Simulation summary

Q: What does PBE0 give for brownmillerite Co<sub>2</sub>Sr<sub>2</sub>O<sub>5</sub> (space group Ima2)?
A: The Co spin moment is 2.92 μB and the O spin moment is 0.29 μB.
Experimentally, Co2Sr2O5 (Ima2) has an ordered moment of 3.12 μB (for Co, give or take 0.13, the larger of two, on the octahedral site, at 10 K, by neutron diffraction, on a powder).